Computed values

CuNi<sub>3</sub>In<sub>4</sub> (Im-3m)
functional: MACE-MPA-0 (machine-learned potential)
bulk modulus: 107 GPa

Hf<sub>3</sub>SiC<sub>2</sub> (P6<sub>3</sub>/mmc)
functional: r2SCAN
bulk modulus: 190 GPa

Nb<sub>6</sub>BiSb (Pm-3)
functional: r2SCAN
bulk modulus: 174 GPa

Na<sub>3</sub>PtH<sub>4</sub> (Cmcm)
functional: r2SCAN
bulk modulus: 26 GPa

SrGe<sub>2</sub>Te<sub>3</sub> (P-3m1)
functional: HSE06
bulk modulus: 45 GPa

YZr<sub>26</sub>P<sub>27</sub> (Fm-3m)
functional: r2SCAN
bulk modulus: 139 GPa

BiSc<sub>3</sub>O<sub>6</sub> (Ia-3)
functional: r2SCAN
bulk modulus: 167 GPa

Mn<sub>3</sub>ZnO<sub>4</sub> (P-43m)
functional: HSE06
remark: not the ground state
bulk modulus: 128 GPa

HfTaSb (Pnma)
functional: r2SCAN
bulk modulus: 155 GPa

double perovskite Sr<sub>2</sub>AlTaO<sub>6</sub>
functional: r2SCAN
bulk modulus: 188 GPa

TbIrSi<sub>3</sub> (I4mm)
functional: r2SCAN
bulk modulus: 140 GPa

SrSn<sub>3</sub> (I4/mmm)
functional: r2SCAN
bulk modulus: 42 GPa

Zr<sub>4</sub>Ti<sub>7</sub>SbO<sub>24</sub> (P1)
functional: r2SCAN
bulk modulus: 166 GPa

CuSiO<sub>3</sub>·H<sub>2</sub>O dioptase
functional: BLYP
bulk modulus: 84 GPa

CuAg<sub>3</sub>Ge<sub>4</sub>P<sub>4</sub>S<sub>4</sub> (R3m)
functional: PET-MAD-S 1.6 (machine-learned potential)
bulk modulus: 68 GPa

SrFe(SeO<sub>4</sub>)<sub>2</sub> (P-1)
functional: r2SCAN+U
bulk modulus: 59 GPa

CuPO<sub>3</sub>F (P-1)
functional: r2SCAN
bulk modulus: 35 GPa

C<sub>7</sub>H<sub>14</sub>N<sub>2</sub>O<sub>4</sub> (P-1)
functional: r2SCAN+rVV10
bulk modulus: 17 GPa

HfTiGaC (P-3m1)
functional: r2SCAN
bulk modulus: 148 GPa

MnFeSi<sub>2</sub> (Fm-3m)
functional: r2SCAN
bulk modulus: 262 GPa

C<sub>6</sub>H<sub>6</sub>MnO<sub>6</sub>S (Pnma)
functional: r2SCAN+rVV10
bulk modulus: 29 GPa

FeTh2Se5 (C2/c)
functional: r2SCAN
bulk modulus: 75 GPa

SrCa<sub>2</sub>Pt<sub>9</sub> (R-3m)
functional: r2SCAN
bulk modulus: 161 GPa

WFe2 (P63/mmc)
functional: r2SCAN
bulk modulus: 228 GPa

colusite Cu<sub>13</sub>Ge<sub>3</sub>MoS<sub>16</sub>
functional: r2SCAN
bulk modulus: 84 GPa

zircon-type ScVO4 (I41/amd)
functional: r2SCAN
bulk modulus: 165 GPa
experiment: bulk modulus 178 GPa (zircon, 300 K, high-pressure powder XRD)

ScPd<sub>6</sub>In<sub>5</sub> (Cmmm)
functional: r2SCAN
bulk modulus: 133 GPa

CaY2P (R-3m)
functional: PBEsol
bulk modulus: 37 GPa

Ta2MnNi9 (P4/mmm)
functional: r2SCAN
bulk modulus: 219 GPa

BaCe<sub>2</sub>ZnS<sub>5</sub> (I4/mcm)
functional: r2SCAN
bulk modulus: 62 GPa

CuTi<sub>2</sub>Se<sub>4</sub> (Fd-3m)
functional: r2SCAN
bulk modulus: 82 GPa

Hg3BeSe4 (I-42m)
functional: r2SCAN+rVV10
bulk modulus: 59 GPa